1. CoOs3Si4 (R3): DFT-r2SCAN (remark: the magnetic order is undecided) net magnetic moment 0.13 μB per atom
2. BN (F-43m): rVV10 energy relative to the P63/mmc structure 93.89 meV/atom
3. lithium hexafluorohafnate (P-31m), at 9 GPa: vdW-DF3-opt2 volume 9.9 Å³ per atom [observed: Li2HfF6 (P-31m) at ambient pressure: volume = 11.06 Å³/atom (293 K, diffraction)]
4. SrI2-type calcium chloride: DFT-HSE06 calculated least direct gap 7.10 eV [observed: CaCl2 (Pnnm): band gap = 10.5 eV (single crystal, XPS and quantum yield)]
5. Na8MgIn6TiS16 (P2/m): DFT-HSE06 density 3.67 g/cm³, energy above competing phases 18 meV/atom
6. TlSnVCl6 (P312): r2SCAN+U+rVV10 calculated band gap 0.60 eV
7. aluminum chromium vanadium sulfide AlCr3VS8 (R3m), at 300 K: DFT-r2SCAN lattice thermal conductivity within one 100 nm grain (a) 4.3 W/(m K), lattice thermal conductivity within one 100 nm grain (b) 4.3 W/(m K), lattice thermal conductivity within one 100 nm grain (c) 4.1 W/(m K)
8. GeO5Sc2 (C2/c): DFT-r2SCAN electron density of states mass 1.3 m_e, effective density of conduction states at 300 K 3.7e+19 per cm³, distance to the next conduction band 0.13 eV, hole mass 7.0 m_e, hole density of states mass 12 m_e, effective density of valence states at 300 K 9.9e+20 per cm³
9. intermetallic CaYIr4(331) surface (F-43m): DFT-r2SCAN surface energy 2.03 J/m²
10. K4Nb8O34P4Si (P-4m2): DFT-r2SCAN electrons per atom (filled shells, P 3p) 1.0, band centre from the valence band top (filled shells, P 3p) -5.74 eV, electrons per atom (filled shells, O 2p) 4.9, band centre from the valence band top (filled shells, O 2p) -2.86 eV
11. intermetallic UPd5Al2 (I4/mmm): DFT-r2SCAN (remark: metallic, and in good metals electrons carry most of the heat) electronic thermal conductivity by Wiedemann Franz at 300 K (PBEsol) 37 W/(m K), bulk over shear modulus 2.85, longitudinal sound speed 4.53 km/s, transverse sound speed 2.21 km/s, mean sound speed 2.49 km/s, Debye temperature 293 K, minimum lattice thermal conductivity 0.78 W/(m K)
12. CaGaGe3 (P21/m): DFT-r2SCAN elastic constant (C11) 97.7 GPa, elastic constant (C12) 23.5 GPa, elastic constant (C13) 23.6 GPa, elastic constant (C22) 137 GPa, elastic constant (C23) 46.3 GPa, elastic constant (C33) 103 GPa